Computed values

Calculations on CaLa$_2$RhY (space group P4/mmm) with r²SCAN yield a compression modulus of 43 GPa. With GGA-PBEsol, we obtain for HgMgTe$_3$Zn (space group Imm2) a compression modulus of 42 GPa. With r²SCAN, we obtain for Hf4NbSn3 (space group I4/mcm) a compression modulus of 130 GPa. Calculations on As$_2$C$_2$Ta$_3$Ti (space group P3m1) with r²SCAN yield a compression modulus of 219 GPa. Calculations on RhV (space group Cmmm) with r²SCAN yield a compression modulus of 226 GPa. Calculations on Sr2TaN3 (space group Cmc21) with r²SCAN yield a compression modulus of 90 GPa. With r²SCAN+rVV10, we obtain for K2TiS3 (space group C2/c) a compression modulus of 31 GPa. With r²SCAN, we obtain for LiAlSi2O6 (space group C2/c) a compression modulus of 147 GPa. In the lab, LiAlSi2O6 (C2/c) shows a bulk modulus of 145 GPa (resonant ultrasound spectroscopy).